[r²SCAN+U] monoclinic Ba2V3O9 (space group P21): specific heat at constant volume at 298 K = 0.460 J/g·K
[GGA-PBEsol] tetragonal BaNiPb3 (space group I4mm): ΔH_f = -0.33 eV per atom
[r²SCAN] Ta6SnSb (space group Pm-3): tantalum electric field gradient (V_zz) = -7.21 ×10²¹ V/m², asymmetry parameter of the electric field gradient at Ta = 0.93, Ta quadrupolar coupling magnitude = 552 MHz, highest-frequency Ta NQR line = 107 MHz, tin electric field gradient (V_zz) = 0.00 ×10²¹ V/m², antimony electric field gradient (V_zz) = 0.00 ×10²¹ V/m²
[r²SCAN] trigonal CaYPt2Ga2 (space group P-3m1): imaginary part of the interband dielectric function at 3 eV = 8.3, imaginary part of the interband dielectric function at 5 eV = 6.3
[r²SCAN] orthorhombic ScNiRhPd (space group Pmmm): reflection dip wavelength λ_dip = 700 nm, R at the reflectance dip = 50 %
[HSE] monoclinic AlRuO4 (space group P21/c): theoretical bandgap = 1.81 eV
[optB88-vdW, Reuss's bound, as under hydrostatic pressure] TiOCl (space group Pmmn): K_0 = 30 GPa; vs measured: bulk modulus = 31 GPa (orthorhombic layered oxyhalide, ambient-pressure phase, 300 K, synchrotron x-ray powder diffraction)
[r²SCAN+rVV10] triclinic La6EuOsBr12 (space group P-1): V/N = 36.6 A^3/atom
[r²SCAN] ScS0.233P0.767 (space group Fm-3m), random alloy: V/N = 18.5 A^3/atom
[r²SCAN with HSE06 band edges] tetragonal barium metatitanate (space group P4mm), Ru-on-Ti substitution (RuTi) (remark: By its imaginary polar vibration the perfect crystal would distort at 0 K, and these numbers are for the undistorted form): N_unpaired (q = +4) = 0.00, N_unpaired (q = +3) = 1, N_unpaired (q = +2) = 2, N_unpaired (q = +1) = 3, N_unpaired (q = 0) = 2, N_unpaired (q = -1) = 1
[GFN1-xTB (tight binding)] trigonal In5GaP6 (space group P3m1), +1% biaxial strain in the (0001) plane: E_strain = 2.024 meV/atom, average in-plane stress (tensile positive) = 1.243 GPa
[r²SCAN] tetragonal Cu3Ag (space group P4/nmm): ⟨V_Bader⟩(Cu) = 12.0 Å^3, ⟨V_Bader⟩(Ag) = 15.8 Å^3
[r²SCAN+rVV10] rhombohedral NaZr2AsTe2 (space group R-3m): K_0 = 60 GPa
[GGA-PBEsol] TiWAl10 (space group P312): magnetization M = 0.04 μB/atom
[r²SCAN+U] monoclinic Ca2SnVO6 (space group P21/c): K_0 = 176 GPa
[r²SCAN] BaSrAl4O8 (space group Imm2): second-order elastic constant C44 = 56.3 GPa, second-order elastic constant C55 = 50.2 GPa, second-order elastic constant C66 = 49.6 GPa
[r²SCAN+rVV10 and r²SCAN] tetragonal AgMg2AlTe4 (space group I-42m): Fröhlich α (electrons) = 0.354, binding energy of the electron polaron = 12 meV, polaron effective mass m*_p (electron) = 0.19 m_0, Fröhlich coupling constant α for holes = 0.706, stabilisation energy of the hole polaron = 24 meV, mean polar LO phonon energy = 33 meV
[GGA-PBEsol] K2PdO2 (space group Immm): magnetization M = 0.00 μB/atom
[HSE] rhombohedral NaSc2SbO6 (space group R3), on the lattice of NaSc2BiO6: theoretical direct band gap = 5.158 eV
[r²SCAN] Ca3Ru2Ga9 (space group Immm): imaginary part of the interband dielectric function at 0.5 eV = 61, imaginary part of the interband dielectric function at 0.75 eV = 48, imaginary part of the interband dielectric function at 1 eV = 34, imaginary part of the interband dielectric function at 1.25 eV = 26, imaginary part of the interband dielectric function at 1.5 eV = 17, imaginary part of the interband dielectric function at 2 eV = 20
[r²SCAN shifted to the HSE06 gap] monoclinic CsAgBeF4 (space group P21/m): E_onset (direct absorption, α = 1/μm) = 5.52 eV, theoretical onset–gap separation (E_onset − E_gap) = 0.85 eV, E_onset (direct absorption, α = 10/μm) = 7.52 eV, coefficient of direct absorption for 589 nm light = 0.00 per μm, photovoltaic efficiency limit of a 0.5 μm film from direct optical transitions = 0.0 %
[r²SCAN] Ta3Nb3B4 (space group Amm2): unscreened plasma energy of the conduction electrons = 4.70 eV, lowest of the three principal unscreened plasma energies = 4.28 eV, lowest volume plasmon energy E_p = 23.10 eV, solar absorptivity of the opaque material = 42 %, VLT (10 nm film) = 21 %, spectral width of the hyperbolic regime = 0.00 eV
[r²SCAN+rVV10] monoclinic BiSb3Se6 (space group P21/m): centroid of the Bi-projected phonon DOS = 65 1/cm, centroid of the Sb-projected phonon DOS = 100 1/cm, centroid of the Se-projected phonon DOS = 122 1/cm
[r²SCAN+rVV10] tetragonal Y2Bi4O8Te (space group P42/mcm): ΔH_f = -2.05 eV per atom